Calculated properties

r2SCAN+U run on NiVAsO₆ (#163) finished: shear modulus = 80.5 GPa, Young's modulus = 208 GPa, Poisson ratio = 0.29, density = 5.25 g/cm³, hydrostatic bulk modulus = 157 GPa, universal anisotropy index = 0.43
r²SCAN run on calcium gold silicide (CaAu₂Si₂) (#139) finished: shear modulus = 40.9 GPa, Young's modulus = 108 GPa, Poisson ratio = 0.33, density = 8.63 g/cm³, hydrostatic bulk modulus = 104 GPa, universal anisotropy index = 0.75
r2SCAN+rVV10 run on C₁₀H₂₀O₂ (#4) finished: shear modulus = 5.7 GPa, Young's modulus = 14.6 GPa, Poisson ratio = 0.29, density = 1.17 g/cm³, hydrostatic bulk modulus = 11.4 GPa, universal anisotropy index = 0.95
r²SCAN run on NaSc₂AsS₂ (#160) finished: shear modulus = 32 GPa, Young's modulus = 82 GPa
r²SCAN run on yttrium manganese cobalt silicide (YMnCoSi₂) (#129) finished: shear modulus = 91 GPa, Young's modulus = 217 GPa
r²SCAN run on yttrium palladium indium germanide (Y₃PdIn₃Ge₂) (#189) finished: shear modulus = 38.4 GPa, Young's modulus = 99.5 GPa, Poisson ratio = 0.30, density = 7.16 g/cm³, hydrostatic bulk modulus = 81.5 GPa, universal anisotropy index = 1.0
r²SCAN run on LaMg2Pd (Cmcm) finished: shear modulus = 24.9 GPa, Young's modulus = 65.1 GPa, Poisson ratio = 0.31, density = 5.13 g/cm³, hydrostatic bulk modulus = 56.0 GPa, universal anisotropy index = 1.2
r²SCAN run on intermetallic NiPd₃ (#58) finished: shear modulus = 63.4 GPa, Young's modulus = 170 GPa, Poisson ratio = 0.34, density = 11.1 g/cm³, hydrostatic bulk modulus = 179 GPa, universal anisotropy index = 0.24
r²SCAN run on intermetallic Y₂₃Ir₂₀ (#164) finished: shear modulus = 48 GPa, Young's modulus = 125 GPa
r2SCAN+rVV10 run on barium aluminum antimonide (Ba₃AlSb₃) (#64) finished: shear modulus = 18 GPa, Young's modulus = 45 GPa
r²SCAN run on Ca5Zr3F22 (P21212) finished: shear modulus = 41 GPa, Young's modulus = 108 GPa
r²SCAN run on HfPtAu (I4mm) finished: shear modulus = 72.7 GPa, Young's modulus = 194 GPa, Poisson ratio = 0.33, density = 17.8 g/cm³, hydrostatic bulk modulus = 191 GPa, universal anisotropy index = 1.1
r²SCAN run on intermetallic La₃Co₂Ni₄ (#12) finished: shear modulus = 29.4 GPa, Young's modulus = 79.2 GPa, Poisson ratio = 0.35, density = 7.30 g/cm³, hydrostatic bulk modulus = 85.6 GPa, universal anisotropy index = 0.25
r²SCAN run on intermetallic YPd₆Sn (#123) finished: shear modulus = 59.8 GPa, Young's modulus = 158 GPa, Poisson ratio = 0.32, density = 10.6 g/cm³, hydrostatic bulk modulus = 151 GPa, universal anisotropy index = 0.35
r2SCAN+rVV10 run on rubidium chromium uranium sulfide (Rb₂Cr₂US₆) (#12) finished: shear modulus = 22.6 GPa, Young's modulus = 58.1 GPa, Poisson ratio = 0.29, density = 4.31 g/cm³, hydrostatic bulk modulus = 44.6 GPa, universal anisotropy index = 1.2
r²SCAN run on intermetallic Sc₄RhCu₂Ag (#166) finished: shear modulus = 37.1 GPa, Young's modulus = 99.5 GPa, Poisson ratio = 0.34, density = 6.10 g/cm³, hydrostatic bulk modulus = 105 GPa, universal anisotropy index = 0.16
r²SCAN run on GeAs (#12) finished: shear modulus = 13 GPa, Young's modulus = 31 GPa
r²SCAN run on barium indium silicide (BaIn₂Si₂) (#63) finished: shear modulus = 26.4 GPa, Young's modulus = 67.3 GPa, Poisson ratio = 0.28, density = 5.14 g/cm³, hydrostatic bulk modulus = 50.0 GPa, universal anisotropy index = 0.26
r2SCAN+rVV10 run on CsThS₂F (#11) finished: shear modulus = 9.8 GPa, Young's modulus = 26.4 GPa, Poisson ratio = 0.34, density = 4.81 g/cm³, hydrostatic bulk modulus = 26.0 GPa, universal anisotropy index = 5.2
r²SCAN run on sodium hafnium sulfide (Na₂HfS₃) (#12) finished: shear modulus = 33 GPa, Young's modulus = 81 GPa
r²SCAN run on MgMn3Pd4 (Fmmm) finished: shear modulus = 61.3 GPa, Young's modulus = 159 GPa, Poisson ratio = 0.30, density = 8.52 g/cm³, hydrostatic bulk modulus = 131 GPa, universal anisotropy index = 1.0
r²SCAN run on strontium oxide (SrO) (#221) finished: shear modulus = 34.2 GPa, Young's modulus = 92.3 GPa, Poisson ratio = 0.35, density = 5.76 g/cm³, hydrostatic bulk modulus = 102 GPa, universal anisotropy index = 67 [lab value: SrO (Fm-3m): shear modulus 58.7 GPa, Young's modulus 142.3 GPa (300 K, Hill average of single-crystal elastic constants), density 5.04 g/cm³, bulk modulus 91.2 GPa (adiabatic); SrO (cubic, Fm-3m): Poisson's ratio 0.21 (polycrystal, 293 K)]
r²SCAN run on BaCa2RhIn (P4/mmm) finished: shear modulus = 20.1 GPa, Young's modulus = 51.2 GPa, Poisson ratio = 0.28, density = 4.50 g/cm³, hydrostatic bulk modulus = 37.7 GPa, universal anisotropy index = 1.4
r2SCAN+rVV10 run on Sn₂Sb₂Te₄S (#164) finished: shear modulus = 23.2 GPa, Young's modulus = 57.4 GPa, Poisson ratio = 0.23, density = 6.17 g/cm³, hydrostatic bulk modulus = 34.5 GPa, universal anisotropy index = 1.4
r²SCAN run on calcium copper arsenide (CaCu₈As₄) (#87) finished: shear modulus = 23.7 GPa, Young's modulus = 65.0 GPa, Poisson ratio = 0.37, density = 6.97 g/cm³, hydrostatic bulk modulus = 85.7 GPa, universal anisotropy index = 1.9
r²SCAN run on intermetallic Hf₂TiIn (#123) finished: shear modulus = 50.9 GPa, Young's modulus = 131 GPa, Poisson ratio = 0.28, density = 10.5 g/cm³, hydrostatic bulk modulus = 98.7 GPa, universal anisotropy index = 1.8
r²SCAN run on intermetallic SrLa₂Au₆ (#191) finished: shear modulus = 15.0 GPa, Young's modulus = 42.2 GPa, Poisson ratio = 0.41, density = 11.6 g/cm³, hydrostatic bulk modulus = 68.3 GPa, universal anisotropy index = 2.4
r2SCAN+rVV10 run on rock salt PbTe finished: shear modulus = 27.5 GPa, Young's modulus = 68.5 GPa, Poisson ratio = 0.24, density = 8.13 g/cm³, hydrostatic bulk modulus = 44.7 GPa, universal anisotropy index = 2.6 [lab value: shear modulus 22 GPa (cubic, 293 K, polycrystal average from single-crystal data), Young's modulus 54.1 GPa (rock salt, ultrasonic sound velocity), Poisson's ratio 0.28 (300 K, from measured sound speeds, ultrasonic pulse-echo), density 8.2379 g/cm³ (single crystal, 303.2 K), bulk modulus 39.8 GPa]
r²SCAN run on Ca2Mg3Pd2 (C2/m) finished: shear modulus = 22.8 GPa, Young's modulus = 59.4 GPa, Poisson ratio = 0.30, density = 3.81 g/cm³, hydrostatic bulk modulus = 49.1 GPa, universal anisotropy index = 0.56
r²SCAN run on intermetallic Sc₆CuAu₅ (#65) finished: shear modulus = 40.0 GPa, Young's modulus = 107 GPa, Poisson ratio = 0.34, density = 9.58 g/cm³, hydrostatic bulk modulus = 110 GPa, universal anisotropy index = 0.31
r2SCAN+U run on quadruple perovskite CaCu₃Fe₄O₁₂ (#204) finished: shear modulus = 95.8 GPa, Young's modulus = 248 GPa, Poisson ratio = 0.29, density = 5.42 g/cm³, hydrostatic bulk modulus = 200 GPa, universal anisotropy index = 0.01
r²SCAN run on intermetallic Ta₂Ni₂Ga (#65) finished: shear modulus = 75.3 GPa, Young's modulus = 201 GPa, Poisson ratio = 0.34, density = 13 g/cm³, hydrostatic bulk modulus = 204 GPa, universal anisotropy index = 0.64